Simulation summary

DFT-r2SCAN predicts that ScIrZn (No. 63) has a width of the photon-energy range with hyperbolic dispersion of 0.00 eV and an absorptive part ε_2 of the interband dielectric function averaged from 800 to 2500 nm of 37.
DFT-r2SCAN predicts that Gd3Al4CmO12 (No. 6) has a total magnetic moment of 0.00 μB per formula unit.
DFT-r2SCAN predicts that Hf4Al3 (No. 191) has a Hf–Hf nearest-neighbor distance of 2.60 angstrom and an Al–Al nearest-neighbor distance of 2.67 angstrom.
DFT-r2SCAN gives the La8Ge5Te (001) surface (No. 82) a γ_surf of 0.89 J m⁻².
LAK predicts that Zr2TiS4Se2 (No. 156) (under uniaxial strain of +1% in the [11-20] direction) has a theoretical minimum direct band gap of 0.346 eV.
r2SCAN+rVV10 predicts that amorphous 37.9In2O3-48.3ZnO-13.8WO3 (mol%) (remark: a learned potential made the glass) has a density ρ of 6.624 g/cm³, a tensile modulus of 97.955 GPa, an average cation coordination of 5.162, an average bond distance of 2.082 angstrom and a formation energy per atom of -1.787 eV atom⁻¹.
r2SCAN+rVV10 predicts that RuAl(110) on Al2O3(11−20) (corundum structure) (remark: this method failed a lab check: a work of adhesion's change between two substrates) has an interface separation energy of 1.46 J m⁻², an adhesion work (no more than twice the surface energy of the metal) of 1.46 J m⁻² and a contact angle θ of 117 deg.
In experiments on Mn2CoGe (F-43m), the saturation moment per atom is 0.7475 μB (polycrystal, 5 K, SQUID). DFT-r2SCAN gives Mn2CoGe (Imm2) a maximum local magnetic moment of 3.51 μ_B, a saturation magnetisation μ_0M_s of 0.00 T, a spin polarization ratio at the Fermi energy (absolute value) of 0.00 % and an E(lowest non-FM order) − E(FM) of -44 meV per magnetic atom.
DFT-r2SCAN gives CaLa2Cu2O6 (No. 139) a hull distance of 9 meV atom⁻¹, an energy of cohesion of 5.71 eV atom⁻¹ and a density ρ of 6.40 g/cm³.
DFT-r2SCAN predicts that LiBaHoS3 (Cmcm) (remark: 4f levels left out) has a hull distance of 0.0 meV atom⁻¹ and a density ρ of 4.78 g/cm³.
DFT-r2SCAN gives SrCa2Si6 (No. 12) a ρ × λ (worst axis) of 60.9 ×10⁻¹⁶ Ω m².
r2SCAN+rVV10 predicts that indium oxybromide (No. 59) (temp. 300 K) has a κ_lat (a axis) of 7.3 W/mK, a LTC along the b-axis of 7.0 W/mK and a phonon thermal conductivity parallel to c of 0.67 W/mK.
DFT-HSE06 predicts that CsGdHgSe3 (No. 63) has an electronic dielectric constant of 5.47, a n of 2.34, a birefringence magnitude of 0.404, a sub-bandgap reflectance of 0.161 and an electronic polarizability of 26.8 Å³ per formula unit.
r2SCAN+U+rVV10 predicts that CsCo4Cl8 (No. 143) has a theoretical band gap E_g of 0.40 eV.
DFT-r2SCAN gives SrYCuSe2S (No. 63) an EFG tensor eigenvalue V_zz for S of 4.74 ×10²¹ V/m², an asymmetry parameter η of the S EFG tensor of 0.70, an abs(C_Q) for S of 7.95 MHz and a S NQR frequency ν_NQR (highest line) of 4.29 MHz.
r2SCAN+rVV10 predicts that YSc2Sb3 (No. 139) has a bulk modulus B of 69 GPa.
DFT-r2SCAN gives YSc3Ru2 (No. 123) a total magnetic moment per atom of 0.03 μB/atom.
DFT-PBEsol predicts that Sr7Bi16TiO48 (No. 162) has a G-modulus of 35 GPa and a tensile modulus of 93 GPa.
PET-OMat-S (machine-learned potential) predicts that MgZn3S4 (P3m1) has an E_form of -0.96 eV atom⁻¹.
DFT-r2SCAN predicts that the BaCuScSe3 (011) surface (No. 63) (Cu-terminated, with 2 Se beneath, from the bulk band edges) has a CBM depth below vacuum of 4.12 eV.
In the lab, MgZn2 (P63/mmc) shows a bulk modulus of 60.2 GPa (single crystal, Hill average of measured single-crystal elastic constants). DFT-r2SCAN gives eta-MgZn2 (P63/mmc) a bulk modulus B of 76 GPa.
r2SCAN+U predicts that rhombohedral perovskite lanthanum manganite has a volume-normalized absorption cross section of a small nanosphere in water (400–700 nm) of 9.1 μm²/μm³ and a volume-normalized absorption cross section of a small nanosphere in water (700–1350 nm) of 21 μm²/μm³.
DFT-r2SCAN gives CdY2Ag (P4/mmm) (+2.4% biaxial strain in the (001) plane, other dimensions held) a lowest optical phonon frequency at Γ (imaginary shown as negative) of 69.30 cm^-1.
DFT-r2SCAN predicts that RbKTi4(PO4)6 (No. 148) has an effective mass of electrons of 11.00 m₀.
HSE06 + spin-orbit coupling gives n-type carriers in tin thiohypodiphosphate (No. 148) a thermopower at 300 K for a doping level of 1e+18 cm⁻³ of -635 uV/K, a thermopower at 300 K for a doping level of 1e+19 cm⁻³ of -436 uV/K, a thermopower at 300 K for a doping level of 1e+20 cm⁻³ of -239 uV/K and a thermopower at 300 K for a doping level of 1e+21 cm⁻³ of -64 uV/K.
r2SCAN+rVV10 gives Sr6TeSe2S3 (No. 12) (temp. 300 K) a phonon thermal conductivity in the a direction inside one 100 nm grain of 2.8 W/mK, a lattice thermal conductivity κ_L of an individual 100 nm crystallite along the b axis of 3.4 W/mK and a lattice thermal conductivity along the c axis within a single 100 nm grain of 3.0 W/mK.
DD-RSH-CAM gives a hydrogen interstitial (H_i) in Cu2HfTe3 (No. 12) an acceptor ionization energy (0/-1) of 0.02 eV and a (0/-1) acceptor level below the conduction band of 0.57 eV.
DFT-r2SCAN predicts that ordered In1.5Ga0.5O3 (No. 206) has a static dielectric constant of 11.3.
DFT-r2SCAN predicts that La3Ge2Si4 (No. 12) has a width of the photon-energy range with hyperbolic dispersion of 0.00 eV and an absorptive part ε_2 of the interband dielectric function averaged from 800 to 2500 nm of 35.
DFT-r2SCAN gives LaCeMg2Hg4 (No. 166) a shortest Mg–Hg distance of 3.15 angstrom, a shortest Ce–Hg distance of 3.16 angstrom and a shortest La–Hg distance of 3.20 angstrom.
DFT-r2SCAN gives Li5OsO6 (No. 12) a DOS effective mass m_d* of the conduction band of 7.6 m₀, an effective density of states in the conduction band at 300 K of 5.3e+20 cm⁻³, an energy difference from the first conduction band to the next with the same spin of 0.05 eV, a valence-band hole effective mass of 4.8 m₀, a valence-band density-of-states effective mass of 8.5 m₀ and an effective DOS N_v (T = 300 K) of 6.3e+20 cm⁻³.
DFT-r2SCAN predicts that the Ti5Rh (010) surface (No. 63) has a γ_surf of 1.93 J m⁻².